Computed values

Calculations on rhombohedral NiO3Pt (space group No. 148) (evaluated at temperature T = 600 K) with r²SCAN+U yield a wavenumber below which modes carry 50% of the heat in a polycrystal with 100 nm grains of 90 cm⁻¹ and a wavenumber below which modes carry 90% of the heat in a polycrystal with 100 nm grains of 185 cm⁻¹. Calculations on Ta3V2B6 (space group Cmmm) with r2SCAN yield a bulk modulus B of 298 GPa. Calculations on a SrNbO3(010)/UO3(100) junction with r²SCAN+rVV10 (remark: this method failed a lab check: work of separation) yield an ideal work of separation of 2.23 J/m². With r2SCAN, we obtain for tetragonal Pd4Sn3Y2Zn (space group No. 115) a bulk modulus B of 108 GPa. Calculations on Al on Ti's site in La2MgTiO6 (space group P21/c) with r²SCAN with HSE06 band edges yield a full width at half maximum of the emission band at 300 K for electron capture at charge 0 of 0.66 eV. With r²SCAN+U, we obtain for monoclinic MgNiO6Pu (space group No. 15) a net magnetization of 0.00 μB/atom. Calculations on Rb2K3InI6 (space group C2/m) with r²SCAN+rVV10 shifted to the HSE06 gap yield a static index of refraction (electronic only) of 1.84, a high-frequency dielectric constant of 3.38, a refractive index at a wavelength of 589 nm of 1.90, a long-wavelength birefringence of 0.009, a birefringence value (Δn) at λ = 589 nm of 0.011 and a constringence of 17. With r²SCAN+U, we obtain for rhombohedral Mn3O6W (space group No. 148) (remark: the magnetic order is undecided) a highest magnetic moment on any atom of 4.14 Bohr magnetons, a spontaneous magnetization of 0.49 T and an energetic preference for ferromagnetism over the lowest-lying alternative ordering of -13 meV per magnetic atom. In the lab, Mn3O6W (Ni3TeO6-type, R3) shows an ordered moment of 4.4 μB (for Mn, 5 K, neutron powder diffraction). Calculations on a neutral Cd vacancy (site 3 of 5) in Cd5ZnSTe5 (space group Pmm2) (24-atom cell) with PBEsol+D3(BJ) yield a theoretical largest energy gap near the Fermi level of 1.012 eV and a theoretical energy separation between the highest filled and lowest empty states of 1.012 eV. Calculations on O vacancy in K2TiO3 (space group Cmcm) (site 8e at 0.37 0 0) with r²SCAN with HSE06 band edges (remark: further charges may be stable) yield a zero-phonon line energy E_ZPL for capture of a hole by the defect with charge +1 of 2.82 eV, a reorganization energy for hole capture by the q = +1 defect of 1.34 eV, an average phonon energy for hole capture in charge state +1 of 53 meV, a S (Huang–Rhys, lower bound) for h⁺ capture at q = +1 of 25.1, a classical hole capture barrier (q = +1) of 0.41 eV and an emission peak energy for radiative hole capture in charge state +1 of 1.48 eV. Calculations on trigonal ordered ZrS0.5Se0.5Te (space group No. 156) (at 1.5 GPa) with r²SCAN+D3(BJ) yield a lowest zone-center optical phonon frequency (negative if imaginary) of 29.94 cm⁻¹. Calculations on tetragonal Rh2Si2Y (space group No. 139) with r2SCAN yield a highest phonon frequency ω_max of 443 cm⁻¹, a phonon band center of 233 cm⁻¹, a Debye temperature θ_D from the average phonon frequency of 446 K, a largest gap in the phonon spectrum of 96 cm⁻¹, a zero-point energy of 43.3 meV per atom and an isochoric specific heat capacity (298 K) of 0.316 J/(g K).